Simulation summary

MnZr<sub>2</sub>S<sub>4</sub> [Fd-3m, #227]
functional: r2SCAN meta-GGA
max. atomic moment: 4.00 μB
magnetization: 0.32 T
abs((N_↑ − N_↓)/(N_↑ + N_↓)) at E<sub>F</sub>: 16 %
energy of the lowest non-ferromagnetic order relative to the ferromagnetic state: 15 meV per magnetic atom

Zn3SeS2 [Cc]
functional: an optimally tuned hybrid with spin-orbit coupling
theoretical electronic band gap: 3.52 eV

TaWO<sub>5</sub> [C2/c, #15]
functional: r2SCAN meta-GGA
DOS within ~0.4 eV of E<sub>F</sub>: 0.374 states/eV per atom

Fr<sub>3</sub>CsBr<sub>4</sub>Cl<sub>4</sub> [Amm2, #38]
functional: PET-MAD-S 1.6 (machine-learned potential)
remark: without LO-TO splitting
highest phonon wavenumber at q = 0 (without LO–TO splitting): 250 cm-1

cubic barium difluoride [Fm-3m, #225]
functional: r2SCANh
high-frequency dielectric constant ε<sub>∞</sub>: 2.22
experiment: electronic permittivity 2.12 (295 K, infrared reflectivity)

W2NbAl [P42/mmc]
functional: PET-OMAD-S (machine-learned potential)
formation enthalpy: -0.10 eV per atom

PdRhTe6 [R-3]
functional: r2SCAN+rVV10
average Pd Bader charge: -0.20 e
average Rh Bader charge: -0.24 e
average Te Bader charge: 0.07 e

FeV<sub>2</sub>O<sub>6</sub> [C2/m, #12]
functional: HSE06, on the structure from r2SCAN+U
high-frequency dielectric constant ε<sub>∞</sub>: 5.08

Y<sub>3</sub>Ir<sub>2</sub>Ge<sub>3</sub> [Cmcm, #63], (010) face, terminated by 2 Y, with 2 Ge beneath
functional: r2SCAN meta-GGA
direction-averaged surface stress (tensile positive): 1.3 N/m

Sc3SbTe2 [Immm]
functional: r2SCAN+rVV10
5s orbital population per Te atom (occupied states): 1.7
occupied Te 5s band center relative to the Fermi level: -12.83 eV
5p orbital population per Te atom (occupied states): 4.7
occupied Te 5p band center relative to the Fermi level: -4.51 eV

ScZrN [Cm]
functional: r2SCAN meta-GGA
magnetization M: 0.00 Bohr magnetons per atom

Y<sub>3</sub>Ag<sub>2</sub>In<sub>9</sub> [Immm, #71]
functional: r2SCAN meta-GGA
R at λ = 450 nm: 63 %
R at λ = 550 nm: 60 %
R at λ = 633 nm: 62 %
R at λ = 650 nm: 63 %

Sr<sub>2</sub>Zn<sub>4</sub>AlSi<sub>3</sub> [P-4m2, #115]
functional: r2SCAN meta-GGA
Sr-4d N(E<sub>F</sub>) per eV per Sr atom: 0.23
Zn-3d N(E<sub>F</sub>) per eV per Zn atom: 0.012
Al-3p N(E<sub>F</sub>) per eV per Al atom: 0.31
Si-3p N(E<sub>F</sub>) per eV per Si atom: 0.27

WNb [Fd-3m, #227]
functional: r2SCAN meta-GGA
DOS within ~0.2 eV of E<sub>F</sub>: 0.687 states/eV per atom
Fermi-surface average of v<sub>F</sub>: 6.899 10⁵ m/s
free-carrier plasma energy averaged over all directions: 7.979 eV
directionally averaged resistivity–mean free path product: 6.718 10⁻¹⁶ Ω m²

YBiGaAlO6 [P21]
functional: DD-RSH-CAM with spin-orbit coupling
theoretical E<sub>g</sub>^dir − E<sub>g</sub> (DD-RSH-CAM): 0.09 eV

GaS2 [P-1], electrons
functional: r2SCAN+SOC
thermoelectric power at 900 K and a carrier density of 1e+18 cm⁻³: -642 μV K⁻¹
thermoelectric power at 900 K and a carrier density of 1e+19 cm⁻³: -446 μV K⁻¹
thermoelectric power at 900 K and a carrier density of 1e+20 cm⁻³: -259 μV K⁻¹
thermoelectric power at 900 K and a carrier density of 1e+21 cm⁻³: -103 μV K⁻¹